AgCl₅Os (space group C2/c) by r2SCAN+rVV10 => computed band gap 0.76 eV
Sm3Au3Bi4 (space group I-43d) by r2SCAN => volume 26.5 Å³ per atom
CoRu₂Sc (space group P4/mmm) by LDA => near-Fermi-level density of states (DOS, window half-width ≈ 0.2 eV) 1.378 states/eV per atom, average Fermi velocity 3.252 10⁵ m/s, maximum site-projected spin moment 0.000 μ_B
Pa₂RaS₆ (space group P-31m) by r2SCAN+rVV10 => heat of formation -1.93 eV/atom
Be2TeSe (space group P-4m2), electrons by HSE06 with spin–orbit coupling => peak relaxation-time-normalized power factor at 300 K with S at least 100 μV K⁻¹ in absolute value 2.7 ×10¹⁰ W/(m K² s), peak relaxation-time-normalized power factor at 600 K with S at least 100 μV K⁻¹ in absolute value 14 ×10¹⁰ W/(m K² s), peak relaxation-time-normalized power factor at 900 K with S at least 100 μV K⁻¹ in absolute value 36 ×10¹⁰ W/(m K² s)
ZrRhAg2 (space group I4/mmm) by r2SCAN => Zr 4d PDOS per atom integrated over occupied states 3.0, occupied Zr 4d band centre relative to EF -3.07 eV, Rh 4d PDOS per atom integrated over occupied states 8.5, occupied Rh 4d band centre relative to EF -2.74 eV, Ag 4d PDOS per atom integrated over occupied states 9.7, occupied Ag 4d band centre relative to EF -5.55 eV
AgTiPS5 (space group P-1) by r2SCAN+rVV10 => in-plane electron effective mass 1.9 m₀, electron DOS effective mass 3.2 m₀, conduction-band effective DOS at 300 K 1.4e+20 cm^-3, spacing of the two lowest CBs 0.01 eV, hole effective mass 4.8 m₀, hole mass mh along the layers 5.7 m₀
AgAl₃Ti₂ (space group Cmmm) by PBEsol => computed band gap 0.00 eV
Mg₈Pt₆Sc (space group R-3) by r2SCAN => interband part of Im ε(ω) at a photon energy of 3 eV 11, interband part of Im ε(ω) at a photon energy of 5 eV 4.1
As₂Ca₄S (space group I-42d) by HSE06 => net magnetization 0.00 μB/atom
Ir₃La₂RuSi₄ (space group P-4m2) by r2SCAN => computed band gap including spin-orbit coupling 0.00 eV
AuLaNi (space group C2/m) by r2SCAN => volume 22.2 Å³ per atom
AsGaSiTe, 2D form, 2L, θ = 180°, Te atop Si by BEEF-vdW (remark: doubtful) => ionisation energy 5.61 eV
AgGaMg₂O₃Se (space group Cm) by r2SCAN => vt (polycrystal) 2.334 km/s, Debye temperature from elastic constants 318.1 K
Rb2Ac2NpS6 (space group C2/m) by r2SCAN+rVV10 => Rb-site Vzz -3.70 ×10²¹ V/m², electric field gradient asymmetry η at the rubidium nucleus 0.17, magnitude of CQ(Rb) 11.9 MHz, highest Rb NQR frequency 6.00 MHz, Ac-site Vzz 20.6 ×10²¹ V/m², electric field gradient asymmetry η at the actinium nucleus 0.08
Bi₄PbTe₇ (space group P-3m1), hole-type charge carriers by HSE06 with spin–orbit coupling => Seebeck coefficient α for a doping density of 1e+20/cm³ at 900 K 152 μV/K
AlGaP₂ (space group R3m), Si on the Al site (Si_{Al}) by r2SCAN with HSE06 band edges => transition level ε(1+/0) measured from the VBM 2.21 eV, transition level ε(1+/0) measured down from the CBM 0.05 eV
half-Heusler MgAuSn (space group F-43m) by PBEsol => volume 22.1 Å³ per atom [experiment: volume = 21.95 Å³/atom (diffraction)]
Mo₆O₂₄Rb₈Zr (space group C2/m), (11-1) surface plane, top layer half a plane of O, then O, from the bulk band edges by HSE06 => surface EA 1.46 eV
BiNbO₄ (space group Cmc2₁) by r2SCAN => maximum distance from Bi to its first-shell neighbors 2.791 Å
Ni₅Si₃ (space group Cmmm) by r2SCAN => Ni 3d PDOS per atom integrated over occupied states 8.9, occupied Ni 3d band centre relative to EF -2.62 eV, Si 3p PDOS per atom integrated over occupied states 3.0, occupied Si 3p band centre relative to EF -5.39 eV
Ce₂O₆Pa (space group Immm) by r2SCAN => computed band gap 0.00 eV
YZn₁₂ (space group I4/mmm) by r2SCAN => average net Bader charge per Y atom 1.61 e, average net Bader charge per Zn atom -0.13 e
AgCu₄Pd₄ (space group P-1) by r2SCAN => bare intraband plasma frequency ħω_p 5.53 eV, lowest unscreened intraband plasma energy over electric-field directions 5.08 eV, Q_LSP (−ε′/ε″) at 633 nm 0.49, solar absorptivity of the opaque material 35 %, VLT (10 nm film) 27 %, hyperbolic spectral bandwidth Δ(ħω) 0.00 eV